Simulation summary

1T-Gd2CCl2 / rVV10 / cell volume per atom 22.8 Å3/atom [experimental value: volume 23.20 Å³/atom (diffraction)]
Li2CuSn2 (I41/amd) / r²SCAN+rVV10 / cell volume per atom 18.6 Å3/atom
KNbI6 (No. 216) / r²SCAN+rVV10 / cell volume per atom 44.4 Å3/atom
MoCoSi (Pnma) / r²SCAN-L / cell volume per atom 12.5 Å3/atom
Ca2In3Ge2 (Cmmm) / r2SCAN meta-GGA / cell volume per atom 25.3 Å3/atom
AlB2-type ZrB2 (No. 191), -1% biaxial strain in the (10-10) plane / GGA-PBEsol / cell volume per atom 9.9 Å3/atom [experimental value: unstrained ZrB2 (P6/mmm): volume 10.18 Å³/atom (diffraction)]
Ba2Ni2In3 (C2/m) / r2SCAN meta-GGA / cell volume per atom 25.8 Å3/atom
CaHfSb (No. 129) / GGA-PBEsol / cell volume per atom 25.4 Å3/atom
VMnCo2 (No. 225) / GGA-PBEsol / cell volume per atom 11.4 Å3/atom
α-Ni2P2O7 (P21/c) / r²SCAN+U / cell volume per atom 10.8 Å3/atom
SrLa2Te2F4 (No. 139) / HSE06 hybrid DFT / cell volume per atom 21.1 Å3/atom
Sr2Ni2SnSi3 (No. 8) / HSE06 hybrid DFT / cell volume per atom 19.6 Å3/atom
HfTe2 (P63mc) / rev-vdW-DF2 / cell volume per atom 30.4 Å3/atom
MgHgTe2 (No. 31), at 1 GPa / PBEsol+D3(BJ) / cell volume per atom 32.0 Å3/atom
rock-salt ZrC / r²SCAN+rVV10 / cell volume per atom 13.0 Å3/atom [experimental value: volume 12.98 Å³/atom (298 K, diffraction)]
Sc3ZrCu2 (No. 227) / r²SCAN+rVV10 / cell volume per atom 19.2 Å3/atom
HgMo2Te4 (No. 164) / r²SCAN+rVV10 / cell volume per atom 26.7 Å3/atom
MgWO4 (No. 88) / HSE06 hybrid DFT / cell volume per atom 11.0 Å3/atom [experimental value: MgWO4 (P2/c): volume 10.98 Å³/atom (diffraction)]
C8H10N4O4S (No. 2) / r²SCAN+rVV10 / cell volume per atom 9.4 Å3/atom
BaSrAg2Se2F2 (No. 99) / r2SCAN meta-GGA / cell volume per atom 21.3 Å3/atom
Sr3MgO (No. 221) / GGA-PBEsol / cell volume per atom 28.7 Å3/atom
Rb2PdF6 (No. 164) / HSE06 hybrid DFT / cell volume per atom 16.9 Å3/atom [experimental value: Rb2PdF6 (Fm-3m): volume 17.48 Å³/atom (diffraction)]
In4AsBi3 (No. 215) / r2SCAN meta-GGA / cell volume per atom 35.8 Å3/atom
PtCuZn4 (No. 12) / GGA-PBEsol / cell volume per atom 13.4 Å3/atom
ZrW2AlC2 (No. 194) / r2SCAN meta-GGA / cell volume per atom 13.1 Å3/atom
Mg6Ir7Al16 (Fm-3m) / r2SCAN meta-GGA / cell volume per atom 15.9 Å3/atom
YPuS3 (No. 62) / r2SCAN meta-GGA / cell volume per atom 22.2 Å3/atom
CClN (No. 59), at 1.5 GPa / r²SCAN+D3(BJ) / cell volume per atom 17.4 Å3/atom [experimental value: CClN (Pmmn) at ambient pressure: volume 21.63 Å³/atom (diffraction)]
MgZrN2 (No. 62) / r2SCAN meta-GGA / cell volume per atom 13.3 Å3/atom
Hf3ZrCl8 (No. 8) / r²SCAN+D3(BJ) / cell volume per atom 21.1 Å3/atom
KScRu2O6 (No. 123), at 6 GPa / vdW-DF-cx / cell volume per atom 11.2 Å3/atom
K3VF6 (No. 12) / r²SCAN+U / cell volume per atom 16.5 Å3/atom